Simulation summary

Task: estimate the LDA result for TiNbMoAl5 (space group No. 123).
Answer: DOS within ~0.2 eV of E_F 0.654 states/eV per atom

Task: estimate the r²SCAN with HSE06 band edges result for the Mo_Al defect in yttrium aluminum garnet (Y3Al5O12) (Wyck. 16a, frac. coords. 0 0 0) (remark: further charges may be stable).
Answer: zero-phonon energy for electron capture at a centre of charge +2 3.57 eV, Franck-Condon shift d_FC for capture of an electron by a center of charge +2 0.99 eV, average phonon energy for electron capture in charge state +2 87 meV, lower-bound Huang-Rhys factor for capture of an electron by the defect with charge +2 11.4, classical electron capture barrier ΔE_b (initial charge +2) 1.69 eV and PL band maximum ħω_max for radiative capture of a CBM electron in charge state +2 2.58 eV

Q: What does HSE06+D3(BJ) give for In2AlGaO6 (space group No. 8)?
A: The V/N is 12.0 Å3/atom.

Q: What does r2SCAN give for La2NiGa7 (space group No. 115)?
A: The volume-normalized absorption cross section of a small nanosphere in water (400–700 nm) is 13 μm²/μm³ and the volume-normalized absorption cross section of a small nanosphere in water (700–1350 nm) is 3.8 μm²/μm³.

Q: What does r²SCAN+rVV10 with HSE06 band edges give for a film of HgF2(111) (Fm-3m) on RbCl(100) (Fm-3m)?
A: The valence band step from RbCl to HgF2 is -0.42 eV and the conduction band step from RbCl to HgF2 is -4.22 eV.

Q: What does r2SCAN give for ScZrIrPd (space group F-43m)?
A: The imaginary dielectric function ε_2 (interband only) at 0.5 eV is 45, the imaginary dielectric function ε_2 (interband only) at 0.75 eV is 49, the imaginary dielectric function ε_2 (interband only) at 1 eV is 40, the imaginary dielectric function ε_2 (interband only) at 1.25 eV is 22, the imaginary dielectric function ε_2 (interband only) at 1.5 eV is 18 and the imaginary dielectric function ε_2 (interband only) at 2 eV is 11.

Q: What does r2SCAN give for Mg3HfO5 (space group No. 2)?
A: The calculated min. direct gap is 4.66 eV.

Q: What does r²SCAN and HSE06 give for Ca2ZnIrO6 (space group No. 12)?
A: The electronic contribution to the dielectric constant is 5.82, the ionic dielectric constant ε_ion is 21.5, the refractive index is 2.41, the n_max − n_min is 0.059, the below-bandgap Fresnel reflectance is 0.171 and the electronic polarisability is 17.1 Å³ per formula unit.

Q: What does r2SCAN give for Sc4MoAl3 (space group I4/mmm)?
A: The C11 is 192 GPa, the C12 is 13.3 GPa, the C13 is 71.4 GPa, the C33 is 136 GPa, the C44 is 82.7 GPa and the C66 is 30.1 GPa.

Task: estimate the r²SCAN+rVV10 result for Cs3HgI3 (space group No. 148).
Answer: EFG tensor eigenvalue V_zz for Cs -1.65 ×10²¹ V/m², EFG asymmetry parameter η at the Cs site 0.33, magnitude of the Cs quadrupole coupling constant 0.137 MHz, Cs NQR frequency ν_NQR (highest line) 0.029 MHz, EFG tensor eigenvalue V_zz for I -0.87 ×10²¹ V/m² and EFG asymmetry parameter η at the I site 0.29

Q: What does r2SCAN give for MgIr8 (space group No. 139)?
A: The CIE 1976 lightness is 87, the CIE a* is 1, the yellowness (b*) is 3 and the C* value in CIELAB color space is 3.

Task: estimate the HSE06 result for Ge3S2Te4 (space group No. 156) (-0.5% biaxial strain parallel to (0001)).
Answer: calculated E_g 0.00 eV

Task: estimate the r2SCAN result for Sr3Rh2Sn4 (space group No. 12).
Answer: reflectance at 450 nm 42 %, reflectance at 550 nm 46 %, reflectance at 633 nm 47 % and reflectance at 650 nm 47 %

Task: estimate the r²SCAN+rVV10 result for the (130) surface of Y4InS2 (space group Cmcm) (ending in In over Y).
Answer: mean tensile surface stress (τ_11 + τ_22)/2 1.1 N/m

Task: estimate the PBEsol result for Au4AgGa (space group Cmmm) (on the lattice of Au4CuGa).
Answer: B_0 206 GPa

Task: estimate the r²SCAN+rVV10 with HSE06 band edges result for the Sb_Cd defect in chalcopyrite CdSiSb2 (remark: further charges may be stable).
Answer: PL band width W(300 K) for hole capture by the -1 state 0.22 eV

Q: What does r2SCAN give for MnNiRh14 (space group No. 123)?
A: The formation energy from the elements is -0.04 eV atom⁻¹.

Q: What does r²SCAN shifted to the HSE06 gap give for NH4BPO4F (space group No. 198)?
A: The optical absorption edge at 10 μm⁻¹ (direct transitions only) is 9.45 eV, the optical absorption coefficient for vertical transitions at a wavelength of 589 nm is 0.00 per μm and the theoretical maximum power conversion efficiency of a 0.5 μm thick solar cell from direct absorption is 0.0 %.

Task: estimate the r2SCAN result for Sr2PdPtIn4 (space group No. 38).
Answer: DOS(E_F) 0.41 per eV per atom

Task: estimate the r2SCAN result for La5AgSn3 (space group P63/mcm).
Answer: 5s orbital population per Sn atom (occupied states) 1.4, band center ε_5s − E_F of occupied Sn states -6.81 eV, 5p orbital population per Sn atom (occupied states) 3.0 and band center ε_5p − E_F of occupied Sn states -1.43 eV

Task: estimate the HSE06+D3 result for TiS2 (space group No. 164).
Answer: V/N 17.9 Å3/atom
As measured, it has a volume of 18.96 Å³/atom (diffraction).

Q: What does PBEsol with spin–orbit coupling give for orthorhombic PtGe?
A: The energy below which phonons contribute half of the electrical resistivity at 77 K is 9.4 meV.

Task: estimate the r2SCAN result for SrCuN (space group No. 131).
Answer: net magnetic moment μ 0.00 μB/atom

Task: estimate the dielectric-dependent PBE0 result for Zr0.8Ta0.2O2.1 in contact with 4H-SiC (remark: a learned potential made the glass).
Answer: calculated forbidden gap width of the dielectric 5.549 eV

Task: estimate the r2SCAN result for HgWO4 (space group No. 15) (at T = 300 K).
Answer: κ_lat 3.0 W/mK, k_L (no isotope scattering) 3.0 W/mK, phonon thermal conductivity κ_ph in grains of size 100 nm 2.3 W/mK, thermal diffusivity α (lattice only) 1.3 mm²/s, isochoric heat capacity per unit volume 2.31 MJ/(m³ K) and specific-heat-weighted anharmonic phonon linewidth in percent of frequency 2.1

Q: What does r²SCAN with spin–orbit coupling give for Mn2GaSe4 (space group Fd-3m)?
A: The Mn orbital moment for magnetization along the a axis is 0.013 Bohr magnetons and the Se orbital moment for magnetization along the a axis is 0.008 Bohr magnetons.

Task: estimate the r2SCAN result for the (10-10) surface of Nb4VS8 (space group P63/mmc) (ending in half a plane of Nb over 2 S).
Answer: electron work function 4.16 eV

Task: estimate the r2SCAN result for BaAg6Sn2 (space group P4/mmm).
Answer: shear elastic modulus 24.4 GPa, modulus of elasticity 64.9 GPa, Poisson coefficient 0.33, crystal density 8.25 g/cm^3, K 63.7 GPa and universal anisotropy factor A_U 1.5

Task: estimate the r²SCAN+rVV10 result for CeCoSb2 (space group No. 129).
Answer: B_0 64 GPa

Q: What does r²SCAN+U give for CuTiO3 (space group No. 2)?
A: The net magnetic moment μ is 0.00 μB/atom.

Task: estimate the r2SCAN result for Cs3AgF6 (space group No. 139).
Answer: shortest Ag–F bond length 1.92 Å and shortest Cs–F bond length 2.90 Å

Q: What does G0W0+BSE give for Zn3Al2Se6 (space group No. 146)?
A: The n_BSE(589 nm) is 2.612.